Calculated properties

compound	symmetry	system	method	result	observed
Pb₃Bi₂Te₆ (lead bismuth telluride)	R3̄m, #166	(0001) surface plane	r²SCAN+rVV10	surface formation energy 0.15 J/m²	-
K2SrBr2Cl2	C2/m	-	r²SCAN+rVV10	hole eff. mass (b direction) 1.6 m_0; valence-band hole effective mass at an angle of 18° to c 2.5 m_0; valence-band hole effective mass at an angle of 18° to the reciprocal axis a* 11 m_0	-
intermetallic Ag₈GaAl₂	C2/m, #12	-	r²SCAN	average Bader volume of Ag 18.2 Å³; average Bader volume of Ga 15.6 Å³; average Bader volume of Al 11.4 Å³	-
CoGa₂TiO₆ (cobalt gallium titanium oxide)	C2/c, #15	-	r²SCAN+U	formation energy per atom -2.31 eV per atom	-
zirconium orthogermanate	Cmmm, #65	+3% biaxial strain in the (001) plane	GAM	lowest optical-branch frequency at the BZ center (negative for an imaginary mode) 134.4 cm-1; mean electronic dielectric constant ε∞ 4.950; direction-averaged n(0) 2.225	-
Sc₃SiSe₂	C2/c, #15	-	r²SCAN	cell volume per atom 20.5 Å³/atom	-
intermetallic V₅WMo₂	Pbam, #55	-	r²SCAN	N(EF) including spin-orbit coupling 0.79 per eV per atom	-
hafnium titanate	I4̄m2, #119	-	r²SCAN	formation energy per atom -3.52 eV per atom	HfTiO4 (orthorhombic alpha-PbO2 type, disordered, Pbcn): formation enthalpy = -2034 kJ/mol, or -3.513 eV/atom (powder, 298 K, oxide-melt solution calorimetry with tabulated oxide enthalpies)